Calculated properties

Crystal	Symmetry	Case	Theory	Remark	Result	measured
Sr3PO4N	No. 42	compare: mixture	PBEsol against the same mixture	-	PBEsol energy relative to the mixture of competing phases 25 meV atom⁻¹	-
wurtzite InN	P63mc	-1% uniaxial strain along [0001]	GGA-PBEsol	-	average volume per atom 15 Å³ per atom	unstrained InN (P63mc): volume = 15.39 Å³/atom (diffraction)
Cu2MoSe4	No. 121	-	r2SCAN+rVV10	-	average volume per atom 23 Å³ per atom	-
Cs2CdSnSe4	No. 121	-	HSEsol	-	heat of formation -1.0 eV/atom	-
LiMg2NiO4	No. 123	-	r2SCAN+U	-	density ρ 4.23 g/cc; formation energy with respect to competing phases 100 meV atom⁻¹; density of states at the Fermi level 0.30 per eV per atom	-
TaVO4	C2/m	-	r²SCAN	-	average volume per atom 11 Å³ per atom	-
D022 Pd3In	-	-	r²SCAN	-	average volume per atom 16 Å³ per atom	-
Ra2AcTaO6	No. 12	-	r²SCAN	-	heat of formation -3.3 eV/atom	-
holmium scandate (HoScO3)	No. 63	-	HSE06	4f levels left out	computed smallest valence-to-conduction band separation at the same k-point 4.19 eV	HoScO3 (Pnma): optical gap = 5.95 eV (extrapolated as a direct gap, at an unstated temperature, by spectroscopic ellipsometry, on a film)
Heusler ScNi2Al	-	-	r2SCAN, for the best-conducting or the mean polarisation	-	energy of the lowest-lying plasmon mode for the most conducting or the mean polarization 15.53 eV	-
hexagonal close-packed titanium	-	-	GGA-PBEsol	-	a-axis length 2.902 Å; length of lattice vector c 4.585 Å; density ρ 4.753 g/cc; average nearest-neighbor distance 2.840 Å; shortest Ti–X distance (X in the first shell) 2.840 Å; first-shell Ti bond distance (max.) 2.902 Å	a = 2.95, c = 4.65 Å (α (hcp)), density = 4.5 g/cm³ (α, hexagonal)
ZnBe4Se5	I-4m2	temperature: 300, bands: hse06, carriers: holes, doping: 19	phonons at Γ and the response to a field (r2SCAN)	-	low-frequency dielectric constant used as input to AMSET 8.0; effective polar phonon energy 50 meV	-
PtGaSi	No. 62	wavelength: 633, thickness: 10	GGA-PBE	-	lowest principal plasma energy 5.94 eV; optical reflectivity at a wavelength of 633 nm 53 %; negative of the ratio of the real to the imaginary part of the permittivity at 633 nm 0.34; CIELAB lightness 75; colour coordinate a* 4; b* 0.00	-
SiC	P-6m2	-1.5% biaxial strain in the (0001) plane	GFN1-xTB (tight binding)	doubtful: it relaxed to a cell whose proportions differ from the given one's by over 8%; without LO-TO splitting	top zone-centre optical mode 973 cm^-1	unstrained SiC (3C (zinc blende), F-43m): highest zone-centre phonon = 797.5 cm⁻¹ (292 K, FTIR reflectance)
Na2MgSnS4	No. 10	-	r²SCAN	-	average volume per atom 20 Å³ per atom	-
ordered Sc0.5Al0.5N	No. 129	+2.4% biaxial strain in the (001) plane	r²SCAN	-	a-axis length 3.155 Å; length of lattice vector c 8.317 Å; density ρ 4.009 g/cc; average nearest-neighbor distance 1.979 Å; shortest Sc–X distance (X in the first shell) 2.103 Å; first-shell Sc bond distance (max.) 2.303 Å	-